formula & space group & case & observed & functional & remark & result \\
\hline
CuCd(SeO₃)₂ & P2₁/c & - & - & vdW-DF3-opt2 & - & formation energy per atom -0.9 eV/atom \\
DyPt₃B & P4mm & - & - & DFT (r2SCAN) & - & interband ε2 at 3 eV 16; interband ε2 at 5 eV 7.2 \\
(11-20) Ba₂AuO₂I surface & R-3m & film thickness 6.5 Å & - & hybrid DFT (HSE06) & - & conduction band minimum below the vacuum level 1.7 eV \\
AgCuCdGeSeS₃ & P1 & - & - & r²SCAN+rVV10 & - & formation energy per atom -0.5 eV/atom \\
Bi2Au5F21 & P-1 & - & - & hybrid DFT (HSE06) & - & theoretical minimum direct energy gap 3.63 eV; theoretical fundamental gap including spin–orbit effects 3.47 eV; theoretical smallest direct gap including spin–orbit coupling (SOC) 3.49 eV \\
In5NP3As & R3m & - & - & DFT (PBEsol) & - & formation energy per atom 0.0 eV/atom \\
SrCrO4 & I41/a & Y on Sr's site, in the growth that favours it most & - & r²SCAN with HSE06 band edges & further charges may be stable & formation energy in the +1 charge state with the Fermi level at the valence band maximum -2.38 eV; formation energy in the 0 charge state with the Fermi level at the valence band maximum 0.46 eV \\
NbSiO₄ & I4₁/amd & - & - & DFT (r2SCAN) & - & theoretical minimum direct energy gap 1.21 eV \\
D03 Mn₃Si & - & Co-on-Mn substitution (CoMn) (next to 4 Mn and 4 Si), substitution level 1/24 & - & DFT (r2SCAN) & - & average DOS within approximately ±0.4 eV of the Fermi level 0.724 states/eV per atom; spin polarization ratio near the Fermi energy 22.56 %; total spin moment per cell 57.02 μ_B; largest local magnetic moment (spin contribution) 2.890 μ_B \\
Ca₂IrInC & P4/mmm & - & - & DFT (r2SCAN) & - & PDOS(EF) of calcium 3d orbitals per eV per atom of Ca 0.17; PDOS(EF) of iridium 5d orbitals per eV per atom of Ir 0.22; PDOS(EF) of indium 5s orbitals per eV per atom of In 0.027; PDOS(EF) of indium 5p orbitals per eV per atom of In 0.37; PDOS(EF) of carbon 2p orbitals per eV per atom of C 0.13 \\
CsTlMgBr₄ & P2₁/m & - & - & r²SCAN shifted to the HSE06 gap + spin-orbit coupling & - & n (E ∥ b, λ = 589 nm) 1.87; index of refraction at 589 nm approximately perpendicular to the bc-plane 1.92; refractive index n for 589 nm light polarised at 8° to the c axis 1.94 \\
CsCd(SCN)₃ & P2₁/c & - & - & hybrid DFT (HSE06) & - & theoretical minimum direct energy gap 4.20 eV; theoretical fundamental gap including spin–orbit effects 4.20 eV \\
Ag3SeF2 & Immm & neutral Se vacancy, 30-atom cell, from the pure elements & - & PET-MAD-S 1.6 (machine-learned potential) & - & ΔEf 1.2 eV \\
Ta₂O₅ & Cm & free carriers (electrons) & - & r²SCAN + spin-orbit coupling & - & Seebeck coefficient at 600 K and a carrier concentration of 1e+18 cm⁻³ -736 μV K⁻¹; Seebeck coefficient at 600 K and a carrier concentration of 1e+19 cm⁻³ -537 μV K⁻¹; Seebeck coefficient at 600 K and a carrier concentration of 1e+20 cm⁻³ -340 μV K⁻¹; Seebeck coefficient at 600 K and a carrier concentration of 1e+21 cm⁻³ -146 μV K⁻¹ \\
Rb₂AlH₂F₃ & Cmmm & - & - & r²SCAN, averaged at 300 K, over all directions & - & average hole effective mass 3.24 mₑ \\
DyCd2 & P6/mmm & - & - & DFT (r2SCAN) & - & Vzz(Cd) 13.5 ×10²¹ V/m²; Cd quadrupolar asymmetry parameter ηQ 0.00 \\
Ba₂SrTi₂O₇ & I4/mmm & - & - & DFT (r2SCAN) & - & band-gap shift per unit pressure 13.7 meV/GPa; theoretical band gap volume deformation potential -1.80 eV; theoretical derivative of the smallest direct gap with respect to ln V -1.05 eV; bulk modulus 131 GPa \\
ZrIrS4 & P2/m & - & - & r²SCAN+rVV10 & - & theoretical band gap Eg 0.0 eV \\
V₂CrIr₂CuAl₂ & P-4m2 & - & - & r²SCAN + spin-orbit coupling & - & MAE per unit volume -2.83 MJ/m³; MCA energy -0.62 meV per magnetic atom \\
cubic Laves phase NbCr₂ & - & - & - & r²SCAN+D4 & - & elastic tensor component C33 314 GPa; elastic tensor component C44 74.4 GPa; elastic tensor component C66 74.4 GPa \\
Mg₄LaY & F-43m & biaxially strained by -4.5% in the (110) plane & - & PET-MAD-S 1.6 (machine-learned potential) & - & softest optical mode frequency at q = 0 (negative if unstable) 84.33 cm-1 \\
FeGe & Pnma & - & FeGe (P6/mmm): mean speed of sound = 3.06 km/s (powder, 298 K, 57Fe nuclear inelastic scattering); FeGe (cubic B20, P213): Debye temperature = 390 K (single crystal, calorimetric, low-temperature specific heat) & DFT (r2SCAN) & metallic, and in good metals electrons carry most of the heat & Pugh's ratio B/G 1.87; longitudinal acoustic velocity 5.39 km s⁻¹; shear-wave speed cs 3.01 km s⁻¹; Debye-averaged speed of sound 3.35 km s⁻¹; characteristic Debye temperature Θ 416 K; κph,min 1.1 W/(m·K) \\
Sc2Mn2Fe15 & R-3m & double counting: fixed, bands: pbesol, kelvin: 600 & - & PBEsol+DMFT at 600 K with a fixed double counting & - & relative DMFT spectral weight of the magnetic ions at the poorer gap edge (taken as 0 for no gap or a gap set by a wide band) 0.00 %; average long-lived magnetic moment of the Mn atoms from DMFT 3.20 μ_B \\
Cm₃NbO₇ & C222₁ & - & - & hybrid DFT (HSE06) & - & theoretical minimum direct energy gap 3.71 eV \\
C₃H₅N₅O & P2₁/c & - & - & r²SCAN+rVV10 & - & formation energy per atom -0.3 eV/atom \\
Pb₂Si₂CGe₃ & Cmm2 & - & - & DFT-LDA & - & theoretical band gap Eg 0.0 eV \\
Zr–Y–O glass (28.8 at.% Zr, 5.5 at.% Y and 65.8 at.% O) & - & - & - & r²SCAN+rVV10 & a learned potential made the glass & harmonic cV at 500 K 0.538 J g⁻¹ K⁻¹; harmonic cV at 600 K 0.555 J g⁻¹ K⁻¹ \\
Cs₂ZnS₂ & Ibam & - & - & r²SCAN+rVV10 & - & hull distance 0.0 meV atom⁻¹; cohesive energy of the solid 3.17 eV/atom; density 4.19 g/cm^3 \\
CaCo2Ga2 & I4/mmm & - & - & DFT (PBEsol) & - & formation energy per atom -0.3 eV/atom \\
C₁₀H₁₃NaO₉ & P-1 & - & - & hybrid DFT (HSE06) & - & theoretical band gap Eg 6.7 eV \\
Ti₆InSn & Pmm2 & - & - & DFT (r2SCAN) & - & average DOS within approximately ±0.2 eV of the Fermi level 0.949 states/eV per atom \\
In₂S₅ & Cc & T/K = 300 & - & r²SCAN+rVV10 & - & 50% quantile of the κL-weighted phonon frequency distribution 39 cm-1; 90% quantile of the κL-weighted phonon frequency distribution 117 cm-1 \\